Simulation summary

C₁₀H₈CdCl₂N₂ (C2/c, monoclinic) was studied in r2SCAN+rVV10, where its mean atomic volume equals 11.3 Å³/atom. In the lab, C10H8CdCl2N2 (C2/c) shows a volume of 11.91 Å³/atom (293 K, diffraction).
scheelite-type NdTaO₄ was studied in G0W0 from r2SCAN (remark: 4f levels left out), where its smallest vertical quasi-particle gap at the G₀W₀ level with an r²SCAN reference equals 7.11 eV and its energy difference between the lowest direct and fundamental quasiparticle gaps (G₀W₀, r²SCAN starting point) equals 0.15 eV.
half-Heusler MgPtSb (F-43m, cubic) (-1% (110) biaxial strain) was studied in r2SCAN, where its electronic density of states near the Fermi level (within about 0.2 eV) equals 0.384 states/eV per atom, its Fermi velocity averaged over the Fermi surface equals 8.521 10⁵ m/s, its total energy per atom referenced to zero strain equals 2.180 meV atom⁻¹ and its ⟨σ∥⟩ (tension positive) equals -1.738 GPa.
Within r2SCAN with HSE06 band edges, F on S's site in HfS2 (Fd-3m) is found to have a (+/0) donor level above the valence band of 1.43 eV and a (+/0) donor level below the conduction band of 0.00 eV.
Within GAM, In3AlAs2Sb2 (P3m1) (at 2 GPa) is found to have a frequency of the lowest Γ-point optical mode (negative values denote imaginary frequencies) of 30.28 cm-1.
Within HSE06, ordered Ba₀.₂₅Sr₀.₇₅S (Cmmm, orthorhombic) is found to have a mean atomic volume of 28.8 Å³/atom.
Within r2SCAN, ordered Mg₀.₅Zn₀.₅S(10-12) surface (P3m1, trigonal) (terminated by half a plane of Mg, with S beneath, from the bulk band edges) is found to have a surface electron affinity of 3.81 eV.
RbK₂Cu₃Sb₂ (rubidium potassium copper antimonide) (R-3m, rhombohedral) was studied in PBEsol, where its bulk modulus B equals 22 GPa.
A random alloy of Y2MoMnO7 (Fd-3m) was studied in HSE06, where its calculated E_gap equals 1.37 eV.
A Ta atom occupying an Y lattice site (Ta(Y)) in delafossite YCuO₂ (R-3m, rhombohedral) (1 out of 7) was studied in PBEsol+U (remark: doubtful: the moment doesn't fit the electron count, so bands are partly filled on this k-mesh), where its net magnetic moment of the simulation cell (spin only) equals 1.075 μ_B and its largest single-site spin moment (m_max) equals 0.673 μ_B.
Within r2SCAN, Ti₂Ru₃Sb₂ (titanium ruthenium antimonide) (R3m, rhombohedral) (absolute temperature 600 K) is found to have a phononic part of the thermal conductivity for heat flow along the crystallographic a axis of 6.1 W/m-K, a b-axis lattice thermal conductivity of 6.1 W/m-K and a κph ∥ c of 4.6 W/m-K.
YbPo (Fm-3m) was studied in r2SCAN+rVV10, where its ε″ (interband, 3 eV) equals 4.1 and its ε″ (interband, 5 eV) equals 11.
Ca2Pd2Ge (Fdd2) was studied in HSE06 with spin–orbit coupling, where its S (undoped, 300 K) equals -21 μV/K, its S (undoped, 600 K) equals -15 μV/K and its S (undoped, 900 K) equals -5 μV/K.
CsLaS2 (P63/mmc) was studied in r2SCAN+rVV10, where its mean atomic volume equals 32.2 Å³/atom.
NaCd(BF4)F2 (C2) was studied in r2SCAN, where its EFG Vzz (B) equals 0.29 ×10²¹ V/m², its EFG asymmetry (B) equals 0.73, its B quadrupolar coupling constant CQ (absolute value) equals 0.287 MHz and its highest-frequency B NQR line equals 0.156 MHz.
Interstitial H (Hᵢ) in InAs (indium arsenide) was studied in a hydrogen-like model (on r2SCAN's band mass) (remark: a hydrogen-like estimate), where its donor level below the CBM equals 0.00 eV and its deepest defect transition level, from the nearer of the VBM and CBM equals 0.00 eV.
NiZrTe₂ (nickel zirconium telluride) (P-3m1, trigonal) was studied in r2SCAN, where its crystallographic density Dx equals 7.76 g/cm3, its energy of cohesion equals 4.35 eV per atom and its Fermi-level density of states equals 0.31 per eV per atom.
Within r2SCAN+U+rVV10, TlMoH₂Cl₈ (P-1, triclinic) is found to have a magnetic moment on the molybdenum atom of 0.77 μ_B.
FeIr₇ intermetallic (Fm-3m, cubic) (double counting: fixed, kelvin: 600) was studied in r2SCAN+DMFT at 600 K with a fixed double counting, where its magnetic-ion contribution to the states at the poorer edge of the DMFT gap (0 if there is no gap or a wide band sets it) equals 0.00 %.
Within r2SCAN+rVV10, Ba3SeS2 (P-3m1) is found to have a square root of the c-axis mean-square displacement (MSD) of Ba at 298 K of 0.101 Å, an rms displacement of Ba perpendicular to c at 298 K of 0.101 Å, a square root of the c-axis mean-square displacement (MSD) of Se at 298 K of 0.104 Å, an rms displacement of Se perpendicular to c at 298 K of 0.105 Å, a square root of the c-axis mean-square displacement (MSD) of S at 298 K of 0.107 Å and an rms displacement of S perpendicular to c at 298 K of 0.106 Å.
Within r2SCAN+D4, SrMg₂TeO₆ (R-3, rhombohedral) (at 5 GPa) is found to have a frequency of the lowest Γ-point optical mode (negative values denote imaginary frequencies) of 103.3 cm-1, an average ε∞ of 3.174, a long-wavelength refractive index n∞ averaged over polarisation directions of 1.782 and a birefringence Δn (ne − no) of 0.042.
Within r2SCAN, amorphous Si21In11Te68 (remark: a learned potential made the glass) is found to have a dielectric constant κ (static) of 14.627.
Within r2SCAN, Ge2ON2 (Cc) is found to have a mean atoms-in-molecules (AIM) charge on Ge of 2.27 e, a mean atoms-in-molecules (AIM) charge on O of -1.29 e and a mean atoms-in-molecules (AIM) charge on N of -1.62 e.
Within r2SCAN, ScPt₂Si₂ (scandium platinum silicide) (P4/nmm, tetragonal) is found to have a small-sphere absorption in water over the 400–700 nm range of 14 μm²/μm³ and a small-sphere absorption in water over the 700–1350 nm range of 6.6 μm²/μm³.
Within r2SCAN with HSE06 band edges, Mo on As's site in Zn2As2O7 (C2/c) (site 8f at 0.07 0.48 0.87) is found to have an emission FWHM at 300 K for hole capture in charge state 0 of 0.68 eV.
Hf₃CoBi intermetallic (P2₁/m, monoclinic) was studied in r2SCAN, where its mean atoms-in-molecules (AIM) charge on Hf equals 1.05 e, its mean atoms-in-molecules (AIM) charge on Co equals -1.63 e and its mean atoms-in-molecules (AIM) charge on Bi equals -1.53 e.
RhZn₇ intermetallic (Fm-3m, cubic) was studied in r2SCAN, where its mean atomic volume equals 13.7 Å³/atom.
Within sX-LDA, Na₂AgTl₃S₆ (sodium silver thallium sulfide) (C2/m, monoclinic) (+2.25% (001) biaxial strain) is found to have a calculated E_gap of 0.69 eV.
A neutral S vacancy defect (Vac(S)) in Nd₈P₄S₃ (C2/m, monoclinic) was studied in r2SCAN+rVV10 (remark: 4f moments left out), where its ΔM_tot per vacancy equals 0.00 μ_B.
BaMn₂F₆ (barium manganese fluoride) (P-31m, trigonal) was studied in r2SCAN+U, where its elastic stiffness C11 equals 87.4 GPa, its elastic stiffness C12 equals 54.5 GPa, its elastic stiffness C13 equals 47.5 GPa, its elastic stiffness C33 equals 66.3 GPa, its elastic stiffness C44 equals 28.8 GPa and its elastic stiffness C15 equals 9.9 GPa.
ZrSe (zirconium selenide) (Pnma, orthorhombic) was studied in r2SCAN, where its plasma frequency ωp equals 2.17 eV, its RMS Fermi velocity equals 3.35 ×10⁵ m/s, its ρ0λ product equals 39.7 ×10⁻¹⁶ Ω m², its minimum plasma energy ħω_p equals 1.62 eV, its maximum plasma energy ħω_p equals 2.42 eV and its ρλ along the most favorable axis equals 31.5 ×10⁻¹⁶ Ω m².
tetragonal InGaAs₂(100) [zincblende (110)] covered by monoclinic MgWO₄(110) was studied in r2SCAN+rVV10 with HSE06 band edges, where its ΔEv (MgWO₄ relative to InGaAs₂) equals -3.48 eV and its ΔEc (MgWO₄ relative to InGaAs₂) equals 0.77 eV.